Simulation summary

Formula  Space group  Case  Method  Remark  Result  measured
Tl₂Cu₂PuS₄  C2/m  -  r²SCAN  -  energy separation to the next valence band of the same spin 0.00 eV  -
Mg₂SiO₄ (dimagnesium silicate)  Fd3̄m  (110)-plane biaxial strain: +1%  r²SCAN  -  calculated density 3.516 g/cc; ⟨dNN⟩ 1.783 Å; shortest bond length from Si to its first coordination sphere 1.668 Å; maximum first-shell Si–neighbour separation r_max 1.670 Å; (110) out-of-plane strain -0.535 %  unstrained Mg2SiO4 (ringwoodite, Fd-3m): density = 3.563 g/cm³ (anhydrous)
MnAl (manganese aluminum)  Pm3̄m  (001)-plane biaxial strain: +0.8%  GGA-PBEsol  -  density of states within about 0.2 eV of the Fermi energy 1.024 states/eV per atom; ⟨vF⟩ 2.682 10⁵ m/s; spin polarization ratio near the Fermi energy -82.50 %; largest local magnetic moment (spin contribution) 1.845 μ_B; strain energy -0.258 meV/atom; mean in-plane stress (negative in compression) -0.328 GPa  unstrained MnAl (τ, P4/mmm): ordered moment = 1.94 μB (for Mn)
cubic double perovskite Ba₂ScTaO₆  -  -  Boltzmann equation in r²SCAN  -  wave-like tunneling fraction of the lattice thermal conductivity at room temperature from the Boltzmann transport equation with r2SCAN 4.89 %; κph anisotropy ratio (max/min, 300 K, r2SCAN-BTE) 1.00; smallest eigenvalue of the κL tensor at room temperature (r2SCAN-BTE) 7.55 W/(m K); mean phonon Γ/ω at room temperature (r2SCAN BTE) 1.78 %; κl,avg at room temperature (r²SCAN) 7.55 W/(m K)  -
Sc₂SeS₂  Immm  -  r²SCAN  -  calculated density 3.39 g/cc; E_hull (compound itself excluded from the hull) 13 meV/atom; crystal binding energy relative to isolated atoms 5.41 eV per atom  -
SrCaCdAsSb  Cmc21  +2% uniaxial strain along [100]  MS0  -  calculated minimum direct band gap 0.824 eV  -
Sc₆PtAs₂  P6̄2m  -  r²SCAN  -  modulus of rigidity 47.8 GPa; elastic modulus (E) 122 GPa; Poisson's ratio 0.28; calculated density 5.55 g/cc; K 90.7 GPa; AU 0.36  -
YOF (yttrium oxide fluoride)  Pbca  -  HSE06  -  calculated minimum direct energy gap 6.81 eV  YOF (R-3m): band gap = 7.2 eV (powder)
ScSe2  C2/m  at 300 K  r²SCAN  -  a-axis κph within one 100 nm crystallite 3.3 W/(m K); phonon thermal conductivity in the b direction inside one 100 nm grain 2.8 W/(m K); intragrain lattice thermal conductivity along c for a grain size of 100 nm 3.6 W/(m K)  -
CsBa2Nb3O10  P4/mmm  neutral O vacancy (site 4 of 4), 32-atom cell  r²SCAN  doubtful: the moment doesn't fit the electron count, so bands are partly filled on this k-mesh  calculated largest Eg near the Fermi energy 1.510 eV; calculated energy gap between occupied and unoccupied states 0.000 eV  undoped CsBa2Nb3O10 (P4/mmm): band gap = 3.25 eV (powder, diffuse reflectance)
ordered Sb₂S₀.₅Te₂.₅  Cm  free-standing 2D crystal, 2L  r²SCAN+D3(BJ)  -  cleavage energy 0.3 J m-2  -
CaYZn4  Immm  (100) surface, 8.8 Å film  r²SCAN  -  specific surface energy 1.2 J m-2  -
Cs2TiGe3O9  P63/m  -  r²SCAN  -  F_vib including zero-point energy at 50 K 66 meV/atom; F_vib including zero-point energy at 100 K 63 meV/atom; F_vib including zero-point energy at 200 K 50 meV/atom; F_vib including zero-point energy at 298 K 30 meV/atom; F_vib including zero-point energy at 600 K -68 meV/atom; F_vib including zero-point energy at 1000 K -253 meV/atom  -
Hf₂GaP  Cmcm  -  GGA-PBEsol  -  Debye temperature from elastic wave velocities 307.2 K  -
Hf3ZrCo  Cmmm  -  r²SCAN  -  reflectivity for light of wavelength 450 nm 53 %; reflectivity for light of wavelength 550 nm 53 %; reflectivity for light of wavelength 633 nm 55 %; reflectivity for light of wavelength 650 nm 55 %  -
ordered Ag₃In₀.₂Ga₀.₈  P4/mmm  -  r²SCAN  -  C_abs/V of a small sphere in water (400–700 nm) 26 μm²/μm³; C_abs/V of a small sphere in water (700–1350 nm) 1.3 μm²/μm³  -